When YBiO2S (P21/m) is calculated with r2SCAN, the r2SCAN gap without the coupling is 2.50 eV.
We ran HSE06 on magnesium gallium selenide (MgGa2Se4) (R-3m) and found that its electronic permittivity is 6.12, its refractive index is 2.47, its birefringence is 0.087, its reflectance below the gap is 0.180 and its electronic polarisability is 25.3 Å³ per formula unit. When MgGa2Se4 (I-4) is measured, the size of the birefringence is 0.048 (at 546 nm, polarizing microscope with Berek compensator).
When the Ti-Co-Sn compound TiCo4Sn (F-43m) is calculated with r2SCAN, the volume is 13.1 Å³ per atom.
We ran PBEsol on nickel palladium telluride (Ni2Pd6Te) (C2/m) and found that its shear modulus is 41 GPa and its Young's modulus is 114 GPa.
We ran r2SCAN+rVV10 shifted to the HSE06 gap on rubidium thallium selenide (RbTlSe) (P3m1) and found that its refractive index at long wavelengths is 2.43, its electronic permittivity is 5.88, its refractive index at 589 nm is 2.87, its birefringence at long wavelengths is 0.109, its birefringence at 589 nm is 0.090 and its onset of direct absorption at 1 per μm is 2.12 eV.
When Cu1 F1 Sr1 Te1 (P4/nmm) is calculated with r2SCAN (remark: has imaginary modes), the highest polar longitudinal frequency is 353 cm-1.
We ran r2SCAN+rVV10 shifted to the HSE06 gap on Na2CdSnS4 (I-4) and found that its refractive index at long wavelengths is 2.10, its electronic permittivity is 4.42, its refractive index at 589 nm is 2.21, its birefringence at long wavelengths is 0.065, its birefringence at 589 nm is 0.059 and its Abbe number is 13.
When Fe1 O8 P2 Sn1 (P21/m) (at a temperature of 600 K) is calculated with r2SCAN+U, the frequency below which heat is carried (50%) is 54 cm-1 and the frequency below which heat is carried (90%) is 145 cm-1.
When Na substituting for Li (site 2 of 2) in Li2LaYTe4 (P2/m) (1 in 8) is calculated with HISS+SOC, the calculated widest gap near the Fermi level is 1.653 eV and the calculated gap between filled and empty levels is 1.653 eV.
When TaMo2B2 (P4/mbm) is calculated with the Boltzmann equation for a metal (r2SCAN, scaled by Ziman's formula, with PBEsol's spin-orbit correction), the phonon-limited resistivity at 77 K by Ziman's formula in r2SCAN, with any correction for spin-orbit coupling is 4.32 μΩ cm.
We ran LDA on Zr2Se (P63/mmc) (+1.5% biaxial strain in the (11-20) plane) and found that its density of states within about 0.2 eV of the Fermi level is 0.541 states/eV per atom, its energy relative to the unstrained cell is 6.442 meV/atom and its mean in-plane stress, positive in tension is 3.283 GPa.
We ran HSE06 on the Mg-La-Cu compound MgLaCu2 (Fm-3m) (biaxially strained by +2.4% in the (111) plane) and found that its calculated band gap is 0.00 eV.